First-principles data

We ran PBE+D3(BJ) on cassiterite (stannic oxide) (+3% isotropic strain within the (001) plane) and found that its atomic volume is 12.8 Å^3/atom. As measured, unstrained SnO2 (P42/mnm) has a volume of 11.91 Å³/atom (diffraction).
When zinc-blende ZnS in F-43m, no. 216 is calculated with HSE06, the computed minimum direct energy gap is 3.28 eV, the ρ_calc is 4.05 g/cc and the energy above the convex hull of competing phases is -604 meV per atom. Measurements on ZnS (F-43m) find a band gap of 3.6 eV (sphalerite) and a density of 4.1 g/cm³ (β (cubic), theoretical density).
When LiLaMnTe3 in Cmcm, no. 63 is calculated with r2SCAN, the ρ_calc is 5.92 g/cc, the energy above the convex hull of competing phases is 46 meV per atom and the cohesive energy Ec is 3.82 eV/atom.
We ran r2SCAN on Li2PtAu in Imm2, no. 44 and found that its E_f is -0.50 eV/atom.
When KCuO in I4/mmm, no. 139 is calculated with HSE06, the computed energy gap is 2.84 eV.
When β′-AgCd (uniaxial strain ∥ [111]: +2.4%) is calculated with r2SCAN, the a is 3.354 Å, the ρ_calc is 9.698 g/cc, the mean nearest-neighbour (NN) spacing is 2.885 Å, the shortest Ag–neighbor distance in the first coordination shell is 2.885 Å, the longest Ag–neighbour distance in the first coordination sphere is 2.965 Å and the average Poisson strain is -0.747 %. Experiment gives unstrained AgCd (β', B2, Pm-3m) a = 3.33 Å (phase below 210 °C).
When La2Pt in Pnma is calculated with r2SCAN, the logarithmic average phonon frequency ω_log in r2SCAN is 6.2 meV, the clean-limit London penetration depth (r2SCAN) is 95 nm, the coherence length ξ of the defect-free superconductor calculated with the r2SCAN functional is 58 nm, the r2SCAN superconducting gap anisotropy on the Fermi surface is 22 % and the r2SCAN product λ⟨ω²⟩ of EPC constant and mean square phonon frequency is 60 meV².
We ran r2SCAN+rVV10 on BiUO4 in R-3m, no. 166 and found that its computed energy gap is 0.28 eV.
We ran r2SCAN on Ta3WC4 in Pm-3m, no. 221 and found that its atomic volume is 10.9 Å^3/atom.
We ran r2SCAN+D3(BJ) on a 2D sheet of ordered Hf0.75Ti0.25S2 in P2/m, no. 10 (1 ML) and found that its mean nearest-neighbour (NN) spacing is 2.490 Å, its vertical distance between the top and bottom atoms is 2.921 Å, its a is 3.582 Å and its lattice constant b is 12.38 Å.
We ran r2SCAN on rubidium tin iodide in Cmcm, no. 63 and found that its ρ_calc is 4.48 g/cc, its energy above the convex hull of competing phases is 8 meV per atom and its cohesive energy Ec is 2.58 eV/atom.
We ran PBEsol on monoclinic promethium sesquioxide and found that its ρ_calc is 7.46 g/cc. In experiments on Pm2O3 (C2/m), the density is 7.48 g/cm³ (B-form (monoclinic)).